Computed values

| Compound | Symmetry | Case | Theory | Polycrystalline Poisson's ratio ν (Hill average) | Speed of sound (longitudinal, polycrystalline) [km/s] | Transverse sound velocity vt of the polycrystalline aggregate [km/s] | Elastic-constant Debye temperature TD [K] | expt. |
|---|---|---|---|---|---|---|---|---|
| B3 BeSe | - | at a pressure of 4 GPa | PBEsol | 0.251 | 6.141 | 3.539 | 463.2 | - |
| rocksalt SrSe | - | - | PBEsol | 0.235 | 4.268 | 2.511 | 267.1 | - |
| rocksalt SrS | No. 225 | +1% [001] uniaxial strain | PBEsol | 0.229 | 5.114 | 3.032 | 334.2 | - |
| B1 BaO | - | - | PBEsol | 0.293 | 4.571 | 2.474 | 299.5 | Poisson's ratio = 0.256 (rock salt, single crystal, 298 K, Hill average from single-crystal constants, ultrasonic pulse), longitudinal speed of sound = 4.489 km/s (rock salt, 280 K, adiabatic, Hill average of single-crystal constants, ultrasonic pulse), transverse speed of sound = 2.43 km/s (rock salt, polycrystal), Debye temperature = 291.6 K (rock salt, 298 K, from elastic constants, Hill average of single-crystal constants) |
| B1 HfC | - | - | PBE | 0.194 | 6.218 | 3.830 | 541.6 | Poisson's ratio = 0.18 (298 K), Debye temperature = 549 K (NaCl type, calorimetric) |
| BeTe | F-43m | - | PBEsol | 0.224 | 4.752 | 2.834 | 333.1 | - |
| rocksalt KBr | No. 225 | at a pressure of 1.5 GPa | PBE | 0.310 | 3.351 | 1.759 | 180.1 | KBr (Fm-3m) at ambient pressure: longitudinal speed of sound = 3.08 km/s (298 K); KBr (NaCl structure, Fm-3m) at ambient pressure: transverse speed of sound = 1.685 km/s (polycrystal, derived from elastic constants and density, VRH average); KBr (rock salt, Fm-3m) at ambient pressure: Poisson's ratio = 0.276 (single crystal, 300 K, Hill average of single-crystal constants, ultrasonic pulse), Debye temperature = 177 K |
| rocksalt PbSe | No. 225 | - | PBEsol | 0.263 | 3.361 | 1.906 | 207.0 | Poisson's ratio = 0.291 (isotropic average of measured elastic constants), longitudinal speed of sound = 3220 m/s (NaCl type), transverse speed of sound = 1760 m/s (NaCl type), Debye temperature = 141 K (rock-salt) |
| KF | No. 225 | - | PBE | 0.262 | 4.636 | 2.634 | 321.7 | Poisson's ratio = 0.28, longitudinal speed of sound = 4.618 km/s (rock salt, 295 K, Hill average of single-crystal constants, ultrasonic pulse), transverse speed of sound = 2.55 km/s (rock salt, polycrystal), Debye temperature = 336 K (calorimetric, low-temperature limit) |
| beta-SiC | - | +2% [110] uniaxial strain | PBEsol | 0.161 | 11.97 | 7.611 | 1139 | unstrained SiC (3C, F-43m): Debye temperature = 1200 K; unstrained SiC (beta, F-43m): Poisson's ratio = 0.16 (ceramic, sintered, about 93% dense); unstrained SiC (cubic, F-43m): longitudinal speed of sound = 11.2 km/s; unstrained SiC (phase not stated): transverse speed of sound = 7.27 km/s (approximate) |
| rocksalt RbCl | No. 225 | - | PET-OMAD-S (machine-learned potential) | 0.280 | 3.100 | 1.713 | 173.7 | Poisson's ratio = 0.298 (NaCl structure, polycrystal, 298 K, Voigt-Reuss-Hill average of single-crystal constants, from single-crystal elastic constants), longitudinal speed of sound = 3.08 km/s (at 298 K), transverse speed of sound = 1.62 km/s (B1, polycrystal), Debye temperature = 162 K (from elastic constants) |
| cubic Laves phase BiAu2 | - | at a pressure of 4 GPa | PBEsol | 0.390 | 3.392 | 1.438 | 177.6 | BiAu2 (cubic Laves phase, Fd-3m) at ambient pressure: Debye temperature = 153 K (single crystal, calorimetric, low-temperature heat capacity) |